With DFT (PBEsol), we obtain for Nb3Ir (space group Pm-3n) (on the lattice of Nb3Au) a mean NN distance of 2.663 Å and a mean bond length between the Ir site and its 12 nearest neighbours of 2.892 Å.
Calculations on NiUSi3 (space group #65) (no spin) with r2SCAN meta-GGA yield a crystal density of 8.02 g cm⁻³, an E_coh of 5.21 eV per atom and a Fermi-level density of states of 0.821 per eV per atom.
Calculations on CsLiSO4 (space group F-43m) with HSE06 hybrid DFT yield a volume of 17.2 Å³ per atom. Measurements on CsLiSO4 (Pnma) find a volume of 16.19 Å³/atom (diffraction).
With DFT (PBEsol), we obtain for AlB2-type yttrium diboride (space group #191) a frequency of the lowest Γ-point optical mode (negative values denote imaginary frequencies) of 355.4 cm⁻¹, a phonon resistivity ρ_ph perpendicular to c at T = 300 K of 12.14 μΩ·cm, a c-axis resistivity due to electron-phonon scattering at 300 K of 14.90 μΩ·cm, a total EPC strength λ of 0.381 and an average distance an electron travels between collisions at 300 K of 10.04 nm. In experiments on it, the resistivity is 39 μΩ cm (AlB2 type, single crystal, in the basal plane) and the resistivity is 39 μΩ cm (298 K).